Simulation summary

According to r2SCAN, RbBe2F5 (R32) has a V/N of 15 Å^3/atom. When RbBe2F5 (P1) is measured, the volume is 14.31 Å³/atom (diffraction).
According to HSE06, NaI2O4F3 (C2/m) has an ε_inf of 2.65, a lowest zone-center optical phonon frequency of 45 cm⁻¹, a highest zone-centre vibrational frequency including the LO shift of 928 cm⁻¹, a zero-frequency birefringence of 2.58 and a lowest polar transverse optical phonon frequency ωTO of 78 cm⁻¹.
According to r2SCAN, K3PtH6 (Fm-3m) has a magnetic moment of 0.0 μ_B/atom.
According to PBEsol, TiMo2 (P-3m1) has an incompressibility of 216 GPa.
At the PBE level, Sr4SeO3 (Pm-3m) (remark: doubtful: the cell and its end members may not have kept one structure) shows a SrO–SrSe mixing energy (Fm-3m endmembers as reference) of 315.9 meV atom⁻¹.
At the HSE06 level, Rb8Mn4F19 (Pm-3m) shows a calculated direct band gap of 4.27 eV and a mass per unit volume of 3.53 g/cm³.
According to PBEsol, MgZrPt (F-43m) (wavelength: 633, thickness: 10) has a minimum plasma frequency over polarization directions of 3.53 eV, a R at 633 nm of 49 %, a localized surface plasmon resonance quality factor −ε1/ε2 at 633 nm of 0.00, a lightness L* of 81, an a* (CIE 1976 L*a*b*) of -16 and a b* color value (+ yellow, − blue) of 14.
According to MACE-MPA-0 (machine-learned potential), TiSiC2 (P3m1) (-1% strain applied along the [1-100] axis) has a V/N of 12 Å^3/atom.
At the PBE level, Li3YNiSi2 (P4/nmm) shows a mass per unit volume of 3.08 g/cm³, an energy relative to the most stable decomposition products of 56 meV atom⁻¹, a cohesive energy of 3.74 eV per atom and a Fermi-level density of states of 0.46 per eV per atom.
At the PET-OMAD-S (machine-learned potential) level, ScAgO2 (P63/mmc) shows a G_VRH of 26.57 GPa, a Young's modulus (Voigt–Reuss–Hill average) of 74.75 GPa, a second-order elastic constant C11 of 201.6 GPa, a second-order elastic constant C12 of 72.92 GPa, a second-order elastic constant C13 of 86.59 GPa and a second-order elastic constant C33 of 348.1 GPa.
According to r2SCAN, NaBi2InO6 (P3) has a V/N of 14 Å^3/atom.
At the r2SCAN level, MnFeBeSi (F-43m) (treated as non-magnetic) shows a V/N of 10 Å^3/atom.
At the r2SCAN+rVV10 level, CaSnBr4 (P21/m) shows a magnetic moment of 0.0 μ_B/atom.
At the r2SCAN+rVV10 level, SbI3Br2Cl6 (P-1) shows a ΔEf of -0.5 eV per atom.
According to r2SCAN, Ni3PdBe4 (Im-3m) has a ΔEf of -0.4 eV per atom.
According to PBE, ScGe2NbO8 (I-4) (+1% uniaxial strain along [001]) (remark: doubtful) has a hole effective mass (harmonic mean over directions) of 1.506 mₑ.
At the PET-OMAD-S+D3(BJ) (machine-learned potential) level, a free-standing 2D crystal of delta-GaSe (2-layer slab) shows a cleaving energy of 0.5 J m⁻².
According to r2SCAN+rVV10, CsCo2NbO6 (C2/m) has a magnetic moment of 0.0 μ_B/atom.
At the HSE06 level, LaWN3 (Pna21) shows a ΔEf of -1.0 eV per atom.
At the rVV10 level, a free-standing 2D crystal of SnGeBi4S8 (C2/m) (1 layer thick) shows a cleaving energy of 0.4 J m⁻².
According to r2SCAN+rVV10, for the best-conducting or the mean polarisation, In3Se4 (R-3m) has a photon energy at which the interband ε2 reaches 1 for the best-conducting or the mean polarization of 1.11 eV and a lowest plasmon energy for the most conductive or the average polarisation of 15.51 eV.
According to r2SCAN+rVV10, BeCO3 (Cc) has a V/N of 9 Å^3/atom.
According to r2SCAN, Rb3TbF6 (I4/m) has a mass per unit volume of 4.19 g/cm³ and an energy relative to the most stable decomposition products of 34 meV atom⁻¹.
At the PBE+D3(BJ) level, NbWV2S8 (P-6m2) (treated as non-magnetic) shows a lattice parameter along the a axis of 3.179 Å, a unit-cell parameter c of 23.54 Å, a mass per unit volume of 5.117 g/cm³ and an avg. NN distance rNN of 2.387 Å.